First-principles data

BiSn2Ti8 (C2/m); r²SCAN; second-order elastic constant C44 43.0 GPa; second-order elastic constant C55 39.3 GPa; second-order elastic constant C66 67.2 GPa; second-order elastic constant C15 -3.5 GPa; second-order elastic constant C25 28.0 GPa; second-order elastic constant C35 -14.5 GPa
RbAg2 (P6/mmm); r²SCAN+rVV10; smallest principal plasma frequency ħω_p 2.44 eV; intermediate principal plasma energy normalized to the largest 1; solar absorption efficiency of a flat surface 50 %; luminous transmittance in daylight (10 nm film) 53 %; −Re(ε)/Im(ε) at a wavelength of 633 nm 0.16; R at 633 nm 42 %
YbCaH2Cl2 (P4mm); r²SCAN; u_rms of Ca along c at 298 K 0.115 Å; square root of the mean-square displacement (MSD) of Ca along an axis normal to c at 298 K 0.088 Å; u_rms of Yb along c at 298 K 0.111 Å; square root of the mean-square displacement (MSD) of Yb along an axis normal to c at 298 K 0.085 Å; u_rms of H along c at 298 K 0.152 Å; square root of the mean-square displacement (MSD) of H along an axis normal to c at 298 K 0.147 Å
C15 Pt2Er; rev-vdW-DF2; volume 18 Å^3/atom [experiment: volume 18.11 Å³/atom (diffraction)]
GaZnMg6 (Amm2); r²SCAN; heat of formation 0.0 eV/atom
alpha-quartz silicon(IV) oxide (P3221), V_O–C_Si complex; HSE (remark: some electrons of C_Si–v_O(-3) may be the host's own; C_Si–v_O(-3) may not be converged; shallow levels aren't counted); most negative stable charge state -3 e
Zr2Se (C2/m); r²SCAN; Zr-4d N(E_F) per eV per Zr atom 1.03; Se-4p N(E_F) per eV per Se atom 0.095
Cd2SnPbPAs3 (P1), +3% biaxial strain in the (001) plane, other dimensions held; GGA-PBEsol; mean nearest-neighbor separation 2.631 Å; minimum first-shell distance around Sn 2.577 Å; maximum distance from Sn to its first-shell neighbors 2.672 Å
wurtzite cuprous iodide (P63mc), (11-20) slab, outermost layer CuI, subsurface CuI, from the bulk band edges; HSE; surface electron affinity (EA) 2.7 eV [experiment: CuI (F-43m): surface electron affinity 3 eV]
Fe3Sc2Si (P63/mmc); r²SCAN; crystal density 5.45 g/cm^3; E_compound − E_competing phases -46 meV per atom; cohesive energy 4.89 eV/atom; N(E_F) 0.20 per eV per atom
ordered HgS0.25Se0.5Te0.25 (C2/m), on the lattice of Sn4SSe2Te; GGA-PBEsol; lowest zone-center optical phonon frequency (negative if imaginary) -97.60 cm⁻¹
CdAg2O4 (I41/a), at 600 K; r²SCAN; phonon thermal conductivity along the a axis 3.2 W/m-K; lattice contribution to the b-axis thermal conductivity 3.2 W/m-K; lattice thermal conductivity along [001] 3.3 W/m-K